{"compound": "Ni2CoCa2As3", "space_group": "No. 71", "method": "DFT (r2SCAN)", "Bader volume averaged over Ca sites [Å³]": 13.0, "Bader volume averaged over Co sites [Å³]": 13.1, "Bader volume averaged over Ni sites [Å³]": 15.8, "Bader volume averaged over As sites [Å³]": 22.2}
{"compound": "Ba2TeF2", "space_group": "No. 139", "system": "temp. 600 K", "method": "r2SCAN+rVV10", "median mean free path Λ of thermal energy carriers [nm]": 9.3, "median group speed of heat-conducting phonon modes [km s⁻¹]": 1.8, "median phonon lifetime (heat-carrying modes) [ps]": 4.9}
{"compound": "Mg2Zn2Ga7", "space_group": "C2/m", "method": "DFT (r2SCAN)", "elastic constant C46 [GPa]": -4.7}
{"compound": "Co6OF11", "space_group": "No. 8", "method": "r2SCAN+U", "convex hull distance ΔE_hull [meV atom⁻¹]": 25, "crystallographic density Dx [g/cm3]": 4.65}
{"compound": "LiBa3Os2O9", "space_group": "P63/mmc", "method": "DFT (r2SCAN)", "spectral position of the reflectivity minimum [nm]": 480, "reflectance at the local minimum of the reflection spectrum [%]": 15}
{"compound": "Cu5Pt6Zr", "space_group": "No. 65", "method": "DFT (r2SCAN)", "free-carrier plasma frequency [eV]": 5.21, "Fermi-surface rms average of vF [×10⁵ m/s]": 6.44, "product of resistivity and mean free path [×10⁻¹⁶ Ω m²]": 12.1, "plasma frequency along the direction where it is lowest [eV]": 4.63, "maximum Drude plasma frequency [eV]": 5.62, "ρ × λ (best axis) [×10⁻¹⁶ Ω m²]": 10.4}
{"compound": "Al2CuNi2", "space_group": "No. 15", "method": "DFT (r2SCAN)", "mean atomic volume [Å³ per atom]": 11.8}
{"compound": "Na3CdSbSe4", "space_group": "P21/c", "method": "r2SCAN+rVV10", "mean atomic volume [Å³ per atom]": 25.6, "measured": "volume 26.24 Å³/atom (293 K, diffraction)"}